2H-zinc selenide | MACE-MPA-0 (machine-learned potential) | E − EZB: 1.31 meV atom⁻¹
CaIrSi2 (space group Cmcm) | r2SCAN | crystallographic density Dx: 6.55 g/cc | cohesion energy: 5.44 eV atom⁻¹ | density of states at the Fermi level: 0.389 per eV per atom
TaAl (space group R-3m), (10-10) surface, 6.8 Å film | PBE | γ_surf: 1.86 J/m^2
KGaO2 (space group I-42d) | r2SCAN | volume per atom: 15.1 Å^3/atom; vs measured: KGaO2 (Pbca): volume 15.07 Å³/atom (diffraction)
NaCuBr2 (space group P4/mmm) | LDA | bulk modulus B: 47 GPa
Fe2BS (space group P63/mmc), double counting: fixed, kelvin: 600 | PBEsol+DMFT at 600 K with a fixed double counting, paramagnetic | DMFT bandgap Eg in the PM phase: 0.0 eV | m*/m_band (DMFT): 2.8 | DMFT electronic specific heat coefficient per formula unit: 100.7 mJ/(mol K²) | maximum single-axis long-lived local moment of the paramagnetic phase from DMFT: 1.3 μB | largest single-axis instantaneous local moment from dynamical mean-field theory: 2.08 μB
delafossite copper gallium oxide (space group R-3m) | PBEsol (remark: without LO-TO splitting) | highest optical phonon frequency at Γ: 705 cm⁻¹; vs measured: highest zone-centre phonon 729 cm⁻¹ (rhombohedral delafossite, Raman spectroscopy)
Ba8Sr4Au3 (space group P-3m1) | r2SCAN | enthalpy of formation: -0.32 eV atom⁻¹
YAlTe (space group P4/nmm) | r2SCAN+rVV10 | magnetic moment per atom: 0.00 μ_B/atom
Heusler Co2HfSn (space group Fm-3m) | PBE | enthalpy of formation: -0.38 eV atom⁻¹
tetragonal germania | PET-OMAD-S (machine-learned potential) | bulk modulus B: 228 GPa; vs measured: bulk modulus 247 GPa (powder, diamond-anvil X-ray diffraction)
Y2CTe (space group R-3m) | r2SCAN | crystallographic density Dx: 5.88 g/cc | ΔE vs. competing phases: 6 meV atom⁻¹ | cohesion energy: 5.62 eV atom⁻¹ | density of states at the Fermi level: 0.08 per eV per atom
YPtCd2 (space group Cmcm), substrate: Fe(001) | r2SCAN | lattice mismatch strain with Fe(001) at the best simple match: 5.2 % | MCIA on the iron (001) substrate for mismatch up to 2%: 140 Å² | strain energy on Fe(001): 22.5 meV per atom
Cs2Au2BrCl5 (space group I4mm) | r2SCAN+rVV10 | magnetic moment per atom: 0.00 μ_B/atom
TiTaCu2 (space group P-6m2) | r2SCAN (remark: doubtful) | average vF: 2.630 10⁵ m/s
Ni2CuB (space group Cmcm) | r2SCAN | crystallographic density Dx: 8.45 g/cc | ΔE vs. competing phases: 85 meV atom⁻¹ | cohesion energy: 4.98 eV atom⁻¹ | density of states at the Fermi level: 0.48 per eV per atom